Simulation summary

Calculations on In3GaSe3S (R3m) (at 2 GPa) with B3PW91 yield a computed smallest direct gap of 1.496 eV.
Calculations on orthorhombic Sb2S3 with sX-LDA yield a computed smallest direct gap of 1.603 eV. When it is measured, the smallest direct gap is 1.72 eV (single crystal, optical absorption).
Calculations on Mg3HgS4 (P-43m, #215) (under 3 GPa) with evGW@r2SCAN yield a computed smallest direct gap of 4.014 eV.
With M06-SX, we obtain for TlVF8 (Amm2) (+1% uniaxial strain along [001]) a computed smallest direct gap of 4.732 eV.
With HISS, we obtain for rhombohedral Bi2Te3 (R-3m) (+0.8% uniaxial strain along [0001]) a computed smallest direct gap of 1.014 eV and a hole conductivity effective mass (directional harmonic mean) of 0.182 m₀. Experimentally, unstrained Bi2Te3 (R-3m) has a smallest direct gap of 0.18 eV and a hole mass of 0.2 m_e (300 K).
With r2SCAN+D3(BJ)-ATM, we obtain for Ag2SiS3 (Cc, #9) (uniaxially strained by -2% along [010]) a computed smallest direct gap of 1.851 eV.
With HSE06 hybrid DFT, we obtain for CaLaAsTe (R3m) a computed smallest direct gap of 1.996 eV.
With HSE06 hybrid DFT, we obtain for BeGaAlSe4 (I-4, #82) (+1.6% biaxial strain parallel to (001), zero out-of-plane strain) a computed smallest direct gap of 2.626 eV, a strain-induced change in total energy of 3.962 meV/atom and an average in-plane normal stress (+ tensile, − compressive) of 1.706 GPa.
Calculations on 8H-SiC (uniaxially strained by +3% along [1-100]) with HSE06 hybrid DFT yield a computed smallest direct gap of 3.758 eV. In the lab, unstrained SiC (cubic, F-43m) shows a smallest direct gap of 6.0 eV (300 K).
With GW (G0W0@r2SCAN), we obtain for gahnite (ZnAl2O4) (+3.6% (111) biaxial strain) a computed smallest direct gap of 5.999 eV.
Calculations on MgCd2Hg2S5 (R3m, #160) (under 4 GPa) with DFT (PBEsol) yield a computed smallest direct gap of 0.500 eV.
Calculations on Li2BaSiO4 (I-42m, #121) (+1% (100) biaxial strain) with GW (G0W0@HSE06) yield a computed smallest direct gap of 7.504 eV and a median of the optical transition energies of 13.84 eV.
With HSE06@PBE, we obtain for MgZn7O8 (Cm, #8) (-0.8% (100) biaxial strain) a computed smallest direct gap of 2.852 eV.
With r2SCAN meta-GGA, we obtain for CaPdF6 (Fm-3m, #225) (+2% (111) biaxial strain) a computed smallest direct gap of 2.549 eV.
Calculations on SeOI2 (P21/m, #11) (keeping the SOI2 lattice) with HSEsol yield a computed smallest direct gap of 1.784 eV.
With DFT (PBEsol), we obtain for MgCd3SeTe3 (P3m1, #156) a computed smallest direct gap of 0.538 eV.
Calculations on LiTaRuPb (F-43m) with HSE06 hybrid DFT yield a computed smallest direct gap of 1.924 eV.
With r2SCAN+D3(BJ), we obtain for TlNbO3 (R3m, #160) a computed smallest direct gap of 1.757 eV.
With HSEsol, we obtain for Cu2Ga2SSe3 (C2, #5) a computed smallest direct gap of 1.590 eV and a hole conductivity effective mass (directional harmonic mean) of 0.316 m₀. As measured, CuGaS0.5Se1.5 (alloy, I-42d) has an optical gap of 1.67 eV (absorption).
With HSE06 hybrid DFT, we obtain for Na4Y2ScInS8 (C2/m, #12) a computed smallest direct gap of 2.214 eV and a median of the optical transition energies of 6.859 eV.
With HSE06+D3, we obtain for a 2D slab of Sr2ZnO2I2 (I4/mmm, #139) (2L) a computed smallest direct gap of 4.109 eV.
With HSE06 hybrid DFT, we obtain for LaSc3As4Se4 (Pm) a computed smallest direct gap of 0.909 eV.
Calculations on SrS2 (C2/c, #15) with r2SCAN meta-GGA yield a computed smallest direct gap of 1.779 eV.
With PBEsol+D3, we obtain for SrN6 (P21/m, #11) (keeping the BaN6 lattice) a computed smallest direct gap of 3.677 eV.
Calculations on LaYbSe2S (Cmc21, #36) (uniaxially strained by +0.75% along [010]) with HSE06 hybrid DFT (remark: 4f levels left out) yield a computed smallest direct gap of 1.772 eV, a strain-induced change in total energy of 0.269 meV/atom and an axial stress under uniaxial loading (tensile positive) of 0.481 GPa.
With HISS, we obtain for C10H9NO2 (P21) a computed smallest direct gap of 4.612 eV.
Calculations on LaScOSe2 (P4/nmm) with PBE0 yield a computed smallest direct gap of 1.594 eV.
With HSE06 hybrid DFT, we obtain for Ba2CaMoO6 (C2/m, #12) a computed smallest direct gap of 3.640 eV.
Calculations on MgSc2GeN4 (I-42m, #121) with RS-DDH yield a computed smallest direct gap of 4.582 eV.
Calculations on enargite (Cu3AsS4) (-0.5% (100) biaxial strain) with HSE12s yield a computed smallest direct gap of 1.686 eV, a strain-induced change in total energy of 0.387 meV/atom and an average in-plane normal stress (+ tensile, − compressive) of -0.677 GPa. Experimentally, unstrained Cu3AsS4 (Pmn21) has a smallest direct gap of 1.44 eV (optical and photocurrent spectra).
Calculations on Zn5Tl2S8 (I-4m2, #119) (keeping the Zn5In2S8 lattice) with HISS yield a computed smallest direct gap of 2.181 eV.
Calculations on HgO2 (Pa-3, #205) (under 15 GPa) with N12-SX yield a computed smallest direct gap of 1.351 eV.